First-principles data

## Lu2Ni2In (Cmmm)
r²SCAN results
ΔE_f: -0.55 eV/atom

## tetragonal Sn1 V1 Zr1 (I4/mmm)
r²SCAN results
magnetic moment: 0.00 Bohr magnetons per atom

## a-Zr0.9Dy0.1O1.95/GaN heterojunction
dielectric-dependent PBE0 results
remark: a learned potential made the glass; 4f levels left out
theoretical insulator band gap: 5.498 eV

## trigonal Bi1 Mo1 O6 Sc1 (P-31c)
r²SCAN results
conduction-band effective mass: 0.78 mₑ

## monoclinic Rh2Cm5O12 (C2/m)
r²SCAN results
ρ × λ (worst axis): 120 ×10⁻¹⁶ Ω m²
transport spin polarisation: 100 %

## orthorhombic Al1 Mg5 Zn6 (Immm)
r²SCAN results
number of 3d electrons per zinc atom in filled states: 10
band center ε_3d − E_F of occupied Zn states: -7.81 eV
number of 3p electrons per aluminum atom in filled states: 3.5
band center ε_3p − E_F of occupied Al states: -4.00 eV

## orthorhombic S4 Sc2 Y1 (Cmcm)
r²SCAN results
G: 47.7 GPa
elastic modulus (E): 121 GPa
Poisson's ratio: 0.27
density ρ: 3.59 g/cm3
hydrostatic bulk modulus: 88.3 GPa
universal anisotropic index: 0.29

## K3MnCrO8 (R3m), Ba on K's site, site 3a at 0 0 0.19
r2SCAN with HSE06 band edges results
remark: further charges may be stable; Its formation energy is below zero at every Fermi level, so either the crystal takes up this defect in bulk, or a competing phase that would limit it isn't listed
ZPL energy for hole capture by the 0 charge state: 0.68 eV
Franck–Condon shift for hole capture at charge 0: 0.58 eV
mean phonon energy ħω for hole capture at q = 0: 69 meV
S (Huang–Rhys, lower bound) for h⁺ capture at q = 0: 8.4
classical nonradiative hole-trapping barrier (defect charge 0 before capture): 0.00 eV

## Hf2FePdSb2 (I-42d)
r²SCAN results
volume per atom: 19.7 A^3/atom

## YHfSbO6 (P-31c)
r²SCAN results
remark: without LO-TO splitting
highest phonon wavenumber at q = 0 (without LO–TO splitting): 685 cm-1

## rhombohedral K2 O12 Pu3 Tl1 (R-3m)
HSE06 results
theoretical direct gap E_g^dir: 2.11 eV

## cubic InN(110) slab, terminated by InN over InN
r²SCAN results
surface formation energy: 1.53 J/m2

## 1T-VS2, shear strain of +3.38% between the [11-20] and [0001] directions
LDA results
remark: without LO-TO splitting
highest phonon wavenumber at q = 0 (without LO–TO splitting): 458 cm-1
measured: unstrained VS2 (P-3m1): highest zone-centre phonon 390 cm⁻¹ (powder, 5 K, far-infrared absorption in a CsI pellet)

## tetragonal As2O5, at 300 kelvin
r²SCAN results
phonon frequency at 50% of cumulative κ_lat (grain size 100 nm): 96 cm-1
phonon frequency at 90% of cumulative κ_lat (grain size 100 nm): 229 cm-1

## trigonal Hf3 Sc1 Zn8 (P3m1), neutral Zn vacancy (site 2 of 4), 36-atom supercell
PBEsol results
electronic DOS in a window of about ±0.4 eV centered on the Fermi energy: 0.902 states/eV per atom

## rhombohedral Au1 Cu2 Sc4 Zn1 (R-3m)
r²SCAN results
Zn quadrupolar coupling constant C_Q (absolute value): 1.91 MHz
highest-frequency Zn NQR line: 0.572 MHz